DFT results

formula  symmetry  case  theory  remark  result  measured
tetragonal BaRhAsF  P4/nmm  -  r2SCAN  -  number of electrons in occupied 4p states per As atom 3.8; DOS-weighted average of E − E_F over occupied As 4p states -4.06 eV; number of electrons in occupied 2p states per F atom 5.7; DOS-weighted average of E − E_F over occupied F 2p states -6.54 eV  -
1T-tin diselenide  P-3m1  +0.75% uniaxial strain along [1-100]  optB88-vdW  -  calculated electronic band gap 0.53 eV  unstrained SnSe2 (1T layered hexagonal (trigonal), P-3m1): band gap 1.0 eV (optical absorption)
cubic MoMnCoZn  F-43m  -  PBEsol  -  volume per atom 12.1 Å3/atom  -
Mn8Co  I4/mmm  -  r2SCAN  -  density 6.54 g/cm³; energy relative to competing phases 34 meV per atom; energy of cohesion 3.44 eV per atom; DOS at E_F 0.73 per eV per atom  -
monoclinic Mg2Si2PAs3  C2  -  r2SCAN  -  unit-cell edge length a 12.01 angstrom; b 5.888 angstrom; lattice parameter c 5.851 angstrom  -
monoclinic Ag3(AsF6)Br2  C2/m  -  r2SCAN  -  volume per atom 18.1 Å3/atom  -
tetragonal K2PbP4O12  I-4  at 300 K  r2SCAN  -  cubic force at classical thermal amplitudes (% of harmonic) 14  -
CaAg2InS4  I-42m  -  HSE06  -  frequency of the lowest Γ-point optical mode (negative values denote imaginary frequencies) 52.71 cm-1  -
trigonal SrCa2P2  P-3m1  S dopant on a P site, in the growth that favours it most  r2SCAN+rVV10 with HSE06 band edges  -  formation energy at the VBM for charge state +1 -1.24 eV; formation energy at the VBM for charge state 0 1.02 eV  -
Ag2PtF6  R-3  -  r2SCAN+rVV10  -  calculated smallest same-k valence-to-conduction gap with SOC 2.62 eV  -
triclinic PdSe6I2  P-1  -  r2SCAN+rVV10  -  main component V_zz of the EFG tensor at I 49.7 ×10²¹ V/m²; EFG asymmetry parameter η at the I site 0.10; size of the I NMR quadrupolar coupling C_Q 827 MHz; highest NQR transition frequency for I 248 MHz  -
amorphous Hf0.6Pr0.4O1.31N0.33/1L MoSe2 heterojunction  -  -  r2SCAN with hybrid band edges  a learned potential made the glass; this method failed its lab check; 4f levels left out  conduction-band offset ΔE_c (Hf0.6Pr0.4O1.31N0.33 relative to MoSe2) 2.563 eV; valence-band offset ΔE_v (barrier for holes) 0.029 eV  -
tapiolite-(Mn) (manganese tantalate)  -  at 300 K  r2SCAN+U  -  median mean free path (MFP) of heat-conducting phonons 21 nm; median v_g of heat-carrying phonons 2.9 km/s; τ_median of heat-conducting phonons 6.7 ps  -
monoclinic Na2SrCaMg2Si2N6  C2  -  MACE-MPA-0+D3(BJ) (machine-learned potential)  -  volume per atom 12.6 Å3/atom  -
TiAl3(101) on top of Y2SiO5(11-1)  -  -  r2SCAN+rVV10 with HSE06 band edges  this method failed a lab check: a barrier's change between two metals on one substrate  barrier height Φ_Bn 1.96 eV; barrier height Φ_Bp 4.60 eV  -
tetragonal La2ZrIr4Ga3  P-4m2  -  r2SCAN  -  size of the Zr NMR quadrupolar coupling C_Q 15.1 MHz; highest NQR transition frequency for Zr 4.54 MHz  -